First-principles data

Al5Rh3O12 (R3), interstitial potassium by r²SCAN, against HSE06's band edges -> depth of the donor charge transition level from the CBM 1.08 eV, E_A − E_V 2.74 eV, depth of the defect's deepest level from the nearer band edge 1.08 eV
TlSb2Cl7 (P-1) by r²SCAN+rVV10 -> number of electrons in occupied 3p states per Cl atom 5.4, occupied Cl 3p band center relative to the valence band maximum -2.07 eV
LiSmGe2 (Pnma) by DFT (r2SCAN) -> free-carrier plasma energy without interband screening 2.75 eV, lowest bare plasma energy over all polarisations 2.08 eV, lowest bulk plasmon energy 15.05 eV, solar absorptance of an opaque sample 53 %, daylight transmission at 10 nm thickness 26 %, width of the energy range where the principal components of Re ε differ in sign 0.00 eV
CsCl-type CoSi (Pm-3m), cobalt-site aluminum, substituted fraction x = 1/16 by DFT (r2SCAN) -> ΔE_sub 3.58 eV
Eu3Cu2Zn2P4 (P-3m1) by DFT (r2SCAN) (remark: metallic, and in good metals electrons carry most of the heat) -> Pugh ratio (K/G) 1.47, v_l 4.73 km s⁻¹, transverse elastic wave velocity v_t 2.82 km s⁻¹, mean sound speed 3.12 km s⁻¹, θ_Debye 345 K, amorphous limit of the lattice thermal conductivity 0.80 W/mK
GeO2 (C2) by r²SCAN shifted to the HSE06 gap -> static refractive index n(0) 1.59, electronic dielectric constant 2.53, real refractive index (589 nm) 1.61, double refraction at long wavelengths 0.025, 589 nm birefringence 0.025, Abbe's number 51 [observed: GeO2 (P42/mnm): electronic permittivity = 4.4 (along c); GeO2 (hexagonal, P3121): size of the birefringence = 0.04; GeO2 (phase not stated): refractive index = 2.016 (at 589 nm, cation coordination 6, mean if anisotropic)]
InHgF3 (Pm-3m) by AM05 -> calculated direct band gap 3.109 eV
Na2CaGeCl6 (R3), biaxial ε_∥ = -1.5%, (0001) plane by HSE06+BSE -> lowest direct exciton binding energy 0.920 eV, excitation energy of the lowest-lying bright excitonic state 4.217 eV, n(589 nm) with excitonic effects 2.013
CIN (R3m), at 2 GPa by HSE06+D3 -> unit cell dimension a 6.405 Å, lattice constant c 5.779 Å, density ρ 3.710 g/cc, mean distance to the closest neighbouring atom 1.437 Å, shortest C nearest-neighbour distance 1.157 Å, maximum first-shell bond length around carbon 1.157 Å [observed: CIN (hexagonal, R3m) at ambient pressure: a = 6.87, c = 6.02 Å]
NaCaIrH6 (F-43m) by DFT (r2SCAN) -> electric field gradient V_zz at Na 0.00 ×10²¹ V/m², electric field gradient V_zz at Ca 0.00 ×10²¹ V/m², electric field gradient V_zz at Ir 0.00 ×10²¹ V/m², electric field gradient V_zz at H 1.17 ×10²¹ V/m², H-site field-gradient asymmetry parameter 0.13, magnitude of the H quadrupole coupling constant 0.081 MHz
alpha-GeTe (R3m), interstitial silver, under the most favorable growth conditions for the defect by r²SCAN+rVV10 with HSE06 band edges -> formation energy with the Fermi level at midgap 1.59 eV
BaCuCl3 (P21/c) by r²SCAN+rVV10 -> G-modulus 11 GPa, Young's modulus E 30 GPa
calcium ferrite-type CaAl2O4, biaxial ε_∥ = -1.5%, (001) plane by rigid-ion Morse (force field) -> strain energy 5.081 meV/atom, average in-plane stress (tensile positive) -5.923 GPa
ScYAl2N4 (Cmmm), at 6 GPa by hybrid DFT (HSE06) -> calculated band gap 1.85 eV
Nd2O2Te (I4/mmm) by GW (G0W0 from r²SCAN) (remark: 4f levels left out) -> calculated lowest direct bandgap 3.66 eV, QP renormalization factor Z_VBM 0.80, QP weight at the CBM 0.80, calculated E_g (with SOC) 2.87 eV, calculated minimum direct band gap with spin-orbit coupling 3.39 eV
AgCu2VSe4 (P-42m) by r²SCAN+SOC (remark: The undoped crystal's own electrons and holes change the coefficient by 10 μV/K or more up to 10¹⁹ per cm³ at 900 K, and the second set's often at heavier doping and lower temperature too. Those values hang on the gap, and on giving electrons and holes the same relaxation time. r2SCAN usually makes a gap too narrow. HSE06 gives these bands a gap of 1.59 eV) -> Seebeck coefficient S_a of the undoped material at 600 K 435 uV/K, Seebeck coefficient S_a of the undoped material at 900 K 372 uV/K, thermoelectric power of the undoped crystal parallel to the c axis at 600 K 685 uV/K, thermoelectric power of the undoped crystal parallel to the c axis at 900 K 464 uV/K